Computed values

1. carbon diselenide (Cmce, No. 64): r2SCAN+D3(BJ) computed minimum direct energy gap 2.348 eV
2. Ge5C3 (I-42m, No. 121), on the lattice of Si5C3: DFT-PBEsol (remark: doubtful: the gap is so narrow that the bands may be crossed or inverted) computed minimum direct energy gap 0.143 eV
3. aluminum orthoniobate (I4_1md, No. 109), on the lattice of GaNbO4: AM05 computed minimum direct energy gap 1.968 eV
4. Cs2NbO3F (I4mm, No. 107), on the lattice of Rb2NbO3F: BLYP computed minimum direct energy gap 2.589 eV
5. W3MoO12 (I4mm), at 3 GPa: DFT-PBEsol computed minimum direct energy gap 0.355 eV
6. ordered Mg1.5Zn0.5PbS2Se (P1, No. 1), +1.5% biaxial strain in the (001) plane, other dimensions held: optB88-vdW computed minimum direct energy gap 2.184 eV
7. SnSiC (P-3m1, No. 164), +1.5% uniaxial strain along [1-100]: hybrid DFT (HSE06) (remark: doubtful) computed minimum direct energy gap 0.206 eV
8. TiSnO4 (P212121), on the lattice of TiVO4: hybrid DFT (HSE06) computed minimum direct energy gap 4.668 eV
9. SrNbNO2 (I4cm, No. 108), +1% uniaxial strain along [110], other dimensions held: DFT (LDA) computed minimum direct energy gap 1.399 eV [experimental value: unstrained SrNbNO2 (perovskite, I4/mcm): band gap = 1.8 eV (powder, UV-vis diffuse reflectance spectroscopy)]
10. C26H12F2N2O4 (P2_1/c, No. 14), at 1 GPa: r2SCAN+D3(BJ)-ATM (remark: doubtful: the cell isn't fully relaxed) computed minimum direct energy gap 1.662 eV
11. BeHgZn3S5 (Imm2): DFT-PBEsol computed minimum direct energy gap 1.401 eV
12. ordered LaGaTe0.5Se1.5 (Pm, No. 6): hybrid DFT (HSE06) computed minimum direct energy gap 1.506 eV
13. Sr2CaBi2 (Cmc2_1, No. 36): optB86b-vdW computed minimum direct energy gap 0.331 eV
14. SrBi2Al2O7 (R32): hybrid DFT (HSE06) computed minimum direct energy gap 4.680 eV
15. Ca2CdPBi (Cmc2_1, No. 36), -1.5% uniaxial strain along [100]: evGW@r2SCAN computed minimum direct energy gap 1.098 eV
16. Al2PSb (P3m1), +1.5% uniaxial strain along [11-20]: hybrid DFT (HSE06) computed minimum direct energy gap 0.814 eV
17. ScAgS2 (P3m1, No. 156): HISS+SOC computed minimum direct energy gap 3.604 eV, directional harmonic mean hole mass ⟨1/m_h*⟩⁻¹ 0.484 m_0
18. NaZn2AlTe4 (I-42m, No. 121): DFT-PBEsol computed minimum direct energy gap 1.229 eV
19. Cs2K2ZnSb2 (R-3m): DD-r2SCANH computed minimum direct energy gap 2.296 eV
20. xenon (P6_3/mmc, No. 194): vdW-DF3-opt1 computed minimum direct energy gap 6.031 eV [experimental value: Xe (solid, Fm-3m): band gap = 9.3 eV (55 K)]
21. Sc2GaN3 (I4/mmm, No. 139), -1% biaxial strain in the (001) plane: ωB97X computed minimum direct energy gap 6.399 eV
22. MgZn2Te3 (Cmc21), (110) surface, 12.8 Å film: hybrid DFT (HSE06) computed minimum direct energy gap 2.886 eV
23. CsCuS (P6_3/mmc, No. 194): hybrid DFT (HSE06) computed minimum direct energy gap 1.645 eV